At the r²SCAN level, monoclinic La-Co-Ir-Au compound La6CoIrAu2 in P21/c shows a minimum lanthanum–cobalt bond distance d_min of 2.67 Å, a minimum lanthanum–iridium bond distance d_min of 2.83 Å and a minimum lanthanum–gold bond distance d_min of 3.12 Å.
According to r²SCAN, orthorhombic Sc2Se3 (scandium(III) selenide) in Immm has a conduction-band effective mass along a of 0.26 m₀, an electron effective mass along c of 0.59 m₀ and an electron effective mass along b of 1.7 m₀.
At the r²SCAN with HSE06 band edges level, an As atom occupying a Ge lattice site in tetragonal GeO5Sr3 in P4/ncc shows a zero-phonon line for hole capture in charge state -1 of 2.82 eV, a relaxation energy for hole capture in charge state -1 of 1.31 eV, a mean phonon energy of the q → q + 1 hole-capture transition with q = -1 of 49 meV, a lower bound to the Huang-Rhys S factor for hole capture at a centre in charge state -1 of 26.9, a classical nonradiative hole-trapping barrier (defect charge -1 before capture) of 0.43 eV and an emission peak energy for radiative hole capture in charge state -1 of 1.51 eV.
According to r²SCAN shifted to the HSE06 gap, trigonal AcAlO6Se in P312 has an absorption threshold for vertical transitions at α = 1 μm⁻¹ of 5.19 eV, a theoretical absorption onset relative to the band gap of 0.63 eV, an absorption threshold for vertical transitions at α = 10 μm⁻¹ of 5.54 eV, a direct-transition absorption coefficient α(589 nm) of 0.00 per μm and a photovoltaic efficiency limit of a 0.5 μm film from direct optical transitions of 0.0 %.
According to r²SCAN+U, orthorhombic calcium iron gallium oxide CaFeGaO4 in Cmcm (calculated at 300 K) has a 100 × F_cubic/F_harmonic at classical thermal displacements of 18, a Γ_4ph as a percentage of Γ_total for heat-carrying phonons of 5 and a percentage of lattice thermal conductivity from wave-like tunnelling of 2.
According to HISS, Al4N3P in Pm (-1.5% biaxial strain in the (001) plane) (remark: without LO-TO splitting) has an ω_max(Γ) of 770 cm-1.
At the r²SCAN level, orthorhombic Sr-Cu-Ag compound SrCu4Ag in Cmmm shows a spectral width of the indefinite-permittivity range of 0.00 eV and a mean interband ε″ (800–2500 nm) of 25.
At the r²SCAN level, K3CeAc3O8 in R-3m shows an EFG tensor eigenvalue V_zz for K of -1.88 ×10²¹ V/m², an EFG asymmetry parameter η at the K site of 0.37, an absolute value of eQV_zz/h at the potassium nucleus of 2.74 MHz, a highest zero-field quadrupole resonance frequency of the K nuclei of 1.40 MHz, an EFG tensor eigenvalue V_zz for Ce of 23.3 ×10²¹ V/m² and an EFG asymmetry parameter η at the Ce site of 0.00.
According to r²SCAN, a (1 1 0)-oriented tetragonal calcium gallium phosphide CaGaP surface in P4/nmm has a work function of 4.2 eV.
According to r²SCAN+rVV10, a-Ge40As13Te16S31 (remark: a learned potential made the glass) has a mass per unit volume of 4.29 g/cm^3.
At the r²SCAN level, FeB2 in P6/mmm shows a V/N of 8 Å3/atom. When FeB2 (P6/mmm) is measured, the volume is 8.12 Å³/atom (diffraction).
At the r²SCAN with the coupling to phonons level, Hf4AlC2 in Cmcm shows an electronic specific heat coefficient γ calculated with r2SCAN of 8.58 mJ/(mol K²).
According to r²SCAN, cubic strontium lanthanum platinum oxide Sr2LaPtO6 in Fm-3m has an ε_2^inter(3 eV) of 0.09 and an ε_2^inter(5 eV) of 7.0.
At the EAM (force field) level, tetragonal Ag-Cu compound AgCu in P4/mmm shows a lowest ω_opt(Γ) (< 0 if imaginary) of 144.1 cm-1.
According to r²SCAN, monoclinic cesium potassium fluoride CsKF3 in P21/m has an energy above the ground-state hull of 37 meV atom⁻¹, an E_coh per atom of 3.20 eV atom⁻¹ and a theoretical density of 3.65 g/cm^3.
At the LDA level, orthorhombic Cu2S2SiTe2Zn in Fmm2 shows a compression modulus of 75 GPa.
According to Boltzmann equation in the hybrid HSE06, tetragonal AsCuIn2Te2 in I-4m2 has a relative coherence contribution to the lattice thermal conductivity at 300 K (BTE, HSE06) of 0.83 %, a ratio of κ_L along the most conductive direction to that along the least conductive at 300 K (Boltzmann transport, HSE06) of 1.53, a lowest principal lattice thermal conductivity (LTC) at 300 K from an HSE06 phonon BTE calculation of 5.93 W m⁻¹ K⁻¹, a mode-averaged relative phonon linewidth ⟨Γ/ω⟩ (HSE06 + BTE, 300 K) of 1.36 % and an orientation-averaged phonon thermal conductivity at 300 K calculated with the HSE06 hybrid functional of 8.04 W m⁻¹ K⁻¹.
According to r²SCAN with spin–orbit coupling, monoclinic C7H3F3O2 in P21/c has a magnitude of the valence-band spin splitting of 0.00 meV, a valence-band linear Rashba/Dresselhaus spin-splitting coefficient of 0.00 eV Å, a CB spin splitting of 0.00 meV and a conduction-band spin-splitting coefficient α of 0.00 eV Å.
According to r²SCAN with spin–orbit coupling, rhombohedral Ba2ClP in R-3m (remark: The undoped crystal's own electrons and holes change the coefficient by 10 μV/K or more up to 10¹⁸ per cm³ at 900 K, and the second set's often at heavier doping and lower temperature too. Those values hang on the gap, and on giving electrons and holes the same relaxation time. r2SCAN usually makes a gap too narrow. HSE06 gives these bands a gap of 1.81 eV) has an intrinsic S_aa(900 K) of -704 uV/K and an undoped c-axis Seebeck coefficient at 900 K of -799 uV/K.
At the r²SCAN+rVV10 with HSE06 band edges level, cubic Si(100) on a cubic RbBr(100) substrate shows a valence band offset E_v(Si) − E_v(RbBr) of 2.39 eV and a conduction band offset E_c(Si) − E_c(RbBr) of -1.85 eV.
At the HSE12s level, TaNi in Cmcm shows a lowest ω_opt(Γ) (< 0 if imaginary) of 114.9 cm-1.
At the r²SCAN level, tetragonal Zr-Zn-Al compound Zr4Zn3Al in P4/mmm shows an EFG tensor eigenvalue V_zz for Al of -2.29 ×10²¹ V/m², an EFG asymmetry parameter η at the Al site of 0.00, an absolute value of eQV_zz/h at the aluminum nucleus of 8.12 MHz and a highest zero-field quadrupole resonance frequency of the Al nuclei of 2.44 MHz.
At the r²SCAN level, amorphous Co76Cr12P12 (remark: a learned potential made the glass) shows a harmonic phonon specific heat at 500 K of 0.440 J g⁻¹ K⁻¹ and a harmonic phonon specific heat at 600 K of 0.445 J g⁻¹ K⁻¹.
According to r²SCAN+rVV10, hexagonal InBi (indium bismuthide) in P63/m has an enthalpy of formation of 0.1 eV atom⁻¹.